According to PBEsol, Pd1 Sn2 (space group I4<sub>1</sub>/acd) has a volume of 21.4 Å³ per atom. Measurements on it find a volume of 21.37 Å³/atom (diffraction). According to PBEsol + SOC, La1 Pd4 Sn2 Y1 (space group P-6m2) has an a-axis plasma energy of 5.2 eV and a c-axis plasma frequency of 3.2 eV.